Q: What does r²SCAN shifted to the HSE06 gap give for Sm2O2CN2 (P-3m1, No. 164)?
A: The ordinary-ray index of refraction at a wavelength of 589 nm is 1.88 and the index of refraction along c at a wavelength of 589 nm is 2.22.

Task: estimate the r²SCAN+U shifted to the HSE06 gap result for UIn2Br6 (P21/c, No. 14).
Answer: index of refraction for b-polarized light (589 nm) 2.08

Task: estimate the r²SCAN+rVV10 shifted to the HSE06 gap result for C4H6CuO5 (Pmn21).
Answer: refractive index at 589 nm for light polarized along a 1.69, index of refraction for b-polarized light (589 nm) 1.63 and index of refraction along c at a wavelength of 589 nm 1.63

Task: estimate the r²SCAN+U shifted to the HSE06 gap result for CoSr2RbO4 (Cmcm, No. 63).
Answer: refractive index at 589 nm for light polarized along a 1.87, index of refraction for b-polarized light (589 nm) 1.82 and index of refraction along c at a wavelength of 589 nm 1.96

Q: What does r²SCAN+rVV10 shifted to the HSE06 gap give for Al2(SeO3)3·6H2O (P-62c, No. 190)?
A: The ordinary-ray index of refraction at a wavelength of 589 nm is 1.61 and the index of refraction along c at a wavelength of 589 nm is 1.64.

Q: What does r²SCAN+U+rVV10 shifted to the HSE06 gap give for Rb2VBr2Cl4 (I4/mmm)?
A: The ordinary-ray index of refraction at a wavelength of 589 nm is 2.14 and the index of refraction along c at a wavelength of 589 nm is 2.26.

Q: What does r²SCAN+rVV10 shifted to the HSE06 gap give for Sr2RaSe3 (P-3m1, No. 164)?
A: The ordinary-ray index of refraction at a wavelength of 589 nm is 2.28 and the index of refraction along c at a wavelength of 589 nm is 2.30.

Task: estimate the r²SCAN shifted to the HSE06 gap result for Hf3Ca2O8 (C2/m, No. 12).
Answer: refractive index n for 589 nm light polarised nearly normal to the b–c plane 1.85, index of refraction at 589 nm for light polarized 5° from the c-axis 1.93 and index of refraction for b-polarized light (589 nm) 1.94

Task: estimate the r²SCAN+rVV10 shifted to the HSE06 gap result for Cs2SrPaSe4 (P2/m).
Answer: index of refraction at 589 nm for light polarized 42° from the c-axis 2.14, index of refraction for b-polarized light (589 nm) 2.22 and index of refraction at 589 nm along a principal axis tilted 25° from a 2.25

Task: estimate the r²SCAN+rVV10 shifted to the HSE06 gap result for HfTiN2Br2 (Pmm2).
Answer: refractive index at 589 nm for light polarized along a 3.27, index of refraction for b-polarized light (589 nm) 2.79 and index of refraction along c at a wavelength of 589 nm 2.32

Q: What does r²SCAN shifted to the HSE06 gap give for SrCaFe2As2F2 (P4mm)?
A: The ordinary-ray index of refraction at a wavelength of 589 nm is 4.51 and the index of refraction along c at a wavelength of 589 nm is 2.87.

Q: What does r²SCAN+U shifted to the HSE06 gap give for triclinic perovskite NiBiO3?
A: The index of refraction at 589 nm along a principal axis tilted 17° from a is 2.96, the index of refraction at 589 nm for light polarized 12° from the c-axis is 3.26 and the refractive index n at 17° from [010] (λ = 589 nm) is 3.42.

Q: What does r²SCAN+rVV10 shifted to the HSE06 gap give for UAc3Tl3S8 (R-3m, No. 166)?
A: The ordinary-ray index of refraction at a wavelength of 589 nm is 2.32 and the index of refraction along c at a wavelength of 589 nm is 2.25.

Q: What does r²SCAN shifted to the HSE06 gap give for Os2SrRb2O7 (I4/mmm, No. 139)?
A: The ordinary-ray index of refraction at a wavelength of 589 nm is 3.11 and the index of refraction along c at a wavelength of 589 nm is 2.62.

Task: estimate the r²SCAN+rVV10 shifted to the HSE06 gap result for C10H14Br2Ru (P-1, No. 2).
Answer: index of refraction at 589 nm for light polarized 54° from the c-axis 1.86, refractive index n at 43° from [010] (λ = 589 nm) 1.90 and index of refraction at 589 nm along a principal axis tilted 42° from a 1.98

Task: estimate the r²SCAN+rVV10 shifted to the HSE06 gap result for KGe2Cl5 (I4/mcm, No. 140).
Answer: ordinary-ray index of refraction at a wavelength of 589 nm 2.11 and index of refraction along c at a wavelength of 589 nm 2.03

Task: estimate the r²SCAN shifted to the HSE06 gap result for NbGd3O4S3 (Pna21, No. 33).
Answer: refractive index at 589 nm for light polarized along a 2.57, index of refraction for b-polarized light (589 nm) 2.53 and index of refraction along c at a wavelength of 589 nm 2.58

Task: estimate the r²SCAN+rVV10 shifted to the HSE06 gap result for B2O3 (R-3c).
Answer: ordinary-ray index of refraction at a wavelength of 589 nm 1.68 and index of refraction along c at a wavelength of 589 nm 1.50
As measured, B2O3 (B2O3-I (trigonal), P3121) has a refractive index of 1.632 (single crystal, at 589 nm, along c, immersion). As measured, B2O3 (phase not stated) has a refractive index of 1.648 (at 589 nm, in the basal plane).

Q: What does r²SCAN+U shifted to the HSE06 gap give for MnCo2Na2O6 (C2/m, No. 12)?
A: The n(589 nm, E ⊥ ab) is 2.03, the index of refraction for b-polarized light (589 nm) is 2.38 and the refractive index at 589 nm for light polarized along a is 2.38.

Task: estimate the r²SCAN+rVV10 shifted to the HSE06 gap result for LuSeBr (Pmmn, No. 59).
Answer: refractive index at 589 nm for light polarized along a 2.34, index of refraction for b-polarized light (589 nm) 2.47 and index of refraction along c at a wavelength of 589 nm 2.23

Task: estimate the r²SCAN+rVV10 shifted to the HSE06 gap result for HgAg2ICl3 (Cm, No. 8).
Answer: index of refraction for b-polarized light (589 nm) 2.16, index of refraction at 589 nm for light polarized 46° from the c-axis 2.21 and index of refraction at 589 nm along a principal axis tilted 24° from a 2.50

Q: What does r²SCAN shifted to the HSE06 gap give for Nd2As4O9 (P-1)?
A: The index of refraction at 589 nm for light polarized 23° from the c-axis is 1.94, the index of refraction at 589 nm along a principal axis tilted 34° from a is 1.98 and the refractive index n at 16° from [010] (λ = 589 nm) is 2.01.

Task: estimate the r²SCAN+rVV10 shifted to the HSE06 gap result for C9H11N3O4 (P21).
Answer: index of refraction at 589 nm along a principal axis tilted 23° from a 1.52, index of refraction at 589 nm for light polarized 12° from the c-axis 1.88 and index of refraction for b-polarized light (589 nm) 2.02

Task: estimate the r²SCAN shifted to the HSE06 gap + SOC result for PbYInBr6 (P-31c).
Answer: ordinary-ray index of refraction at a wavelength of 589 nm 2.20 and index of refraction along c at a wavelength of 589 nm 2.15

Task: estimate the r²SCAN shifted to the HSE06 gap result for ScY3O6 (Cmc21, No. 36).
Answer: refractive index at 589 nm for light polarized along a 1.97, index of refraction for b-polarized light (589 nm) 1.96 and index of refraction along c at a wavelength of 589 nm 2.01

Task: estimate the r²SCAN+rVV10 shifted to the HSE06 gap result for Ga2LiRbBr8 (R-3, No. 148).
Answer: ordinary-ray index of refraction at a wavelength of 589 nm 1.89 and index of refraction along c at a wavelength of 589 nm 1.87

Q: What does r²SCAN shifted to the HSE06 gap give for CaTlLiO3 (P21/m, No. 11)?
A: The index of refraction at 589 nm for light polarized 28° from the c-axis is 2.14, the index of refraction for b-polarized light (589 nm) is 2.15 and the index of refraction at 589 nm along a principal axis tilted 40° from a is 2.30.

Q: What does r²SCAN+rVV10 shifted to the HSE06 gap give for SnHgTl2Te4 (I-42m, No. 121)?
A: The ordinary-ray index of refraction at a wavelength of 589 nm is 3.82 and the index of refraction along c at a wavelength of 589 nm is 4.72.

Q: What does r²SCAN shifted to the HSE06 gap give for Ag3PO4 (I-42m, No. 121)?
A: The ordinary-ray index of refraction at a wavelength of 589 nm is 1.99 and the index of refraction along c at a wavelength of 589 nm is 1.98.
In experiments on Ag3PO4 (P-43n), the refractive index is 1.975 (powder, at 589 nm, grain immersion in index oils). In experiments on Ag3PO4 (cubic, H2_1 type), the refractive index is 1.975 (at 589 nm).

Q: What does r²SCAN shifted to the HSE06 gap give for PuPaO4 (I41/amd, No. 141)?
A: The ordinary-ray index of refraction at a wavelength of 589 nm is 3.23 and the index of refraction along c at a wavelength of 589 nm is 2.91.

Q: What does r²SCAN shifted to the HSE06 gap give for Ag3GeP7 (P21/m, No. 11)?
A: The index of refraction at 589 nm for light polarized 31° from the c-axis is 4.27, the index of refraction at 589 nm along a principal axis tilted 14° from a is 4.87 and the index of refraction for b-polarized light (589 nm) is 5.06.

Task: estimate the r²SCAN shifted to the HSE06 gap result for ZnSrBaN2 (I4mm, No. 107).
Answer: ordinary-ray index of refraction at a wavelength of 589 nm 2.42 and index of refraction along c at a wavelength of 589 nm 3.15